DFT results

We ran r2SCAN on AuSbSn (F-43m) and found that its wavenumber of the lowest-lying optical phonon at the Brillouin zone centre (negative if imaginary) is 76.15 cm-1, its average linear thermal expansion coefficient at 300 K is 18.11 10⁻⁶/K, its Grüneisen parameter at 300 K is 2.554, its molar heat capacity at constant pressure and 300 K is 77.67 J/(mol K) and its entropy at 298.15 K is 157.23 J/(mol K).

We ran r2SCAN on PbGeSi2O8 (#71) and found that its wavenumber of the lowest-lying optical phonon at the Brillouin zone centre (negative if imaginary) is 102.1 cm-1, its average linear thermal expansion coefficient at 300 K is 6.301 10⁻⁶/K, its Grüneisen parameter at 300 K is 1.539, its molar heat capacity at constant pressure and 300 K is 203.4 J/(mol K) and its entropy at 298.15 K is 168.5 J/(mol K).

We ran PET-OMAD-S (machine-learned potential) on CaGa2As2 (R-3m) and found that its wavenumber of the lowest-lying optical phonon at the Brillouin zone centre (negative if imaginary) is 71.97 cm-1, its average linear thermal expansion coefficient at 300 K is 10.70 10⁻⁶/K, its CTE perpendicular to c at 300 K is 10.30 10⁻⁶/K, its c-axis coefficient of thermal expansion (CTE) at 300 K is 11.49 10⁻⁶/K, its Grüneisen parameter at 300 K is 1.054 and its molar heat capacity at constant pressure and 300 K is 119.60 J/(mol K).

We ran PET-OMAD-S (machine-learned potential) on Na2LiPb (F-43m) and found that its wavenumber of the lowest-lying optical phonon at the Brillouin zone centre (negative if imaginary) is 98.12 cm-1, its average linear thermal expansion coefficient at 300 K is 47.04 10⁻⁶/K, its Grüneisen parameter at 300 K is 1.589, its molar heat capacity at constant pressure and 300 K is 102.32 J/(mol K) and its entropy at 298.15 K is 173.68 J/(mol K).

In experiments on TiSi (Pnma), the linear thermal expansion coefficient is 8.8 10⁻⁶/K (293 to 643 K), the heat capacity is 45.4 J/(mol K) (298 K) and the standard entropy is 48.953 J/(mol K) (298 K). When FeB-type TiSi (Pnma) is calculated with PET-OMAD-S (machine-learned potential), the wavenumber of the lowest-lying optical phonon at the Brillouin zone centre (negative if imaginary) is 170.8 cm-1, the average linear thermal expansion coefficient at 300 K is 8.450 10⁻⁶/K, the Grüneisen parameter at 300 K is 1.517, the molar heat capacity at constant pressure and 300 K is 42.64 J/(mol K) and the entropy at 298.15 K is 40.98 J/(mol K).

When BaO (Fm-3m) is measured, the linear thermal expansion coefficient is 17.8 10⁻⁶/K (mean), the linear thermal expansion coefficient is 12.8 10⁻⁶/K, the Grüneisen parameter is 1.56 and the heat capacity is 47.78 J/(mol K). When NiAs-type barium monoxide (BaO) is calculated with PBEsol, the wavenumber of the lowest-lying optical phonon at the Brillouin zone centre (negative if imaginary) is 81.80 cm-1, the average linear thermal expansion coefficient at 300 K is 15.65 10⁻⁶/K, the CTE perpendicular to c at 300 K is 16.18 10⁻⁶/K, the c-axis coefficient of thermal expansion (CTE) at 300 K is 14.60 10⁻⁶/K, the Grüneisen parameter at 300 K is 1.843 and the molar heat capacity at constant pressure and 300 K is 47.64 J/(mol K).

We ran r2SCAN on Ga2AlPAs2 (#44) and found that its wavenumber of the lowest-lying optical phonon at the Brillouin zone centre (negative if imaginary) is 78.60 cm-1, its average linear thermal expansion coefficient at 300 K is 4.798 10⁻⁶/K, its Grüneisen parameter at 300 K is 0.672, its molar heat capacity at constant pressure and 300 K is 134.16 J/(mol K) and its entropy at 298.15 K is 169.98 J/(mol K).

We ran PBEsol on CdAlBiTe (#160) and found that its wavenumber of the lowest-lying optical phonon at the Brillouin zone centre (negative if imaginary) is 31.04 cm-1, its average linear thermal expansion coefficient at 300 K is 5.500 10⁻⁶/K, its Grüneisen parameter at 300 K is 0.578, its molar heat capacity at constant pressure and 300 K is 95.44 J/(mol K) and its entropy at 298.15 K is 172.16 J/(mol K).

We ran PBEsol on Cu3TiS2Te2 (#35) and found that its wavenumber of the lowest-lying optical phonon at the Brillouin zone centre (negative if imaginary) is 62.62 cm-1, its average linear thermal expansion coefficient at 300 K is 9.658 10⁻⁶/K, its Grüneisen parameter at 300 K is 0.533, its molar heat capacity at constant pressure and 300 K is 188.00 J/(mol K) and its entropy at 298.15 K is 278.64 J/(mol K).

When InAl5Sb6 (#21) is calculated with r2SCAN, the wavenumber of the lowest-lying optical phonon at the Brillouin zone centre (negative if imaginary) is 53.79 cm-1, the average linear thermal expansion coefficient at 300 K is 4.759 10⁻⁶/K, the Grüneisen parameter at 300 K is 0.612, the molar heat capacity at constant pressure and 300 K is 276.4 J/(mol K) and the entropy at 298.15 K is 407.4 J/(mol K).

We ran PBEsol on TiSi2C3 (P3m1) and found that its wavenumber of the lowest-lying optical phonon at the Brillouin zone centre (negative if imaginary) is 128.4 cm-1, its average linear thermal expansion coefficient at 300 K is 2.233 10⁻⁶/K, its CTE perpendicular to c at 300 K is 2.013 10⁻⁶/K, its c-axis coefficient of thermal expansion (CTE) at 300 K is 2.673 10⁻⁶/K, its Grüneisen parameter at 300 K is 0.587 and its molar heat capacity at constant pressure and 300 K is 91.92 J/(mol K).

We ran PBEsol on GaAl2SbAs2 (Imm2) and found that its wavenumber of the lowest-lying optical phonon at the Brillouin zone centre (negative if imaginary) is 66.92 cm-1, its average linear thermal expansion coefficient at 300 K is 4.638 10⁻⁶/K, its Grüneisen parameter at 300 K is 0.589, its molar heat capacity at constant pressure and 300 K is 136.68 J/(mol K) and its entropy at 298.15 K is 188.88 J/(mol K).

We ran PET-OMAD-S (machine-learned potential) on CaMg2PAs (P3m1) and found that its wavenumber of the lowest-lying optical phonon at the Brillouin zone centre (negative if imaginary) is 133.5 cm-1, its average linear thermal expansion coefficient at 300 K is 14.56 10⁻⁶/K, its CTE perpendicular to c at 300 K is 11.57 10⁻⁶/K, its c-axis coefficient of thermal expansion (CTE) at 300 K is 20.55 10⁻⁶/K, its Grüneisen parameter at 300 K is 1.337 and its molar heat capacity at constant pressure and 300 K is 116.25 J/(mol K).

When Sc2InN3 (#11) is calculated with PBEsol, the wavenumber of the lowest-lying optical phonon at the Brillouin zone centre (negative if imaginary) is 111.4 cm-1, the average linear thermal expansion coefficient at 300 K is 8.849 10⁻⁶/K, the Grüneisen parameter at 300 K is 1.894, the molar heat capacity at constant pressure and 300 K is 120.48 J/(mol K) and the entropy at 298.15 K is 113.28 J/(mol K).

We ran PET-OMAD-S (machine-learned potential) on Na3As-type trilithium phosphide (Li3P) and found that its wavenumber of the lowest-lying optical phonon at the Brillouin zone centre (negative if imaginary) is 125.4 cm-1, its average linear thermal expansion coefficient at 300 K is 21.66 10⁻⁶/K, its CTE perpendicular to c at 300 K is 25.76 10⁻⁶/K, its c-axis coefficient of thermal expansion (CTE) at 300 K is 13.45 10⁻⁶/K, its Grüneisen parameter at 300 K is 1.084 and its molar heat capacity at constant pressure and 300 K is 84.16 J/(mol K).

As measured, AgTlS (Pnma) has a standard entropy of 136.7 J/(mol K) (298 K, EMF). When AgTlS (Pnma) is calculated with PBEsol, the wavenumber of the lowest-lying optical phonon at the Brillouin zone centre (negative if imaginary) is 23.75 cm-1, the average linear thermal expansion coefficient at 300 K is 17.13 10⁻⁶/K, the Grüneisen parameter at 300 K is 0.870, the molar heat capacity at constant pressure and 300 K is 73.26 J/(mol K) and the entropy at 298.15 K is 151.56 J/(mol K).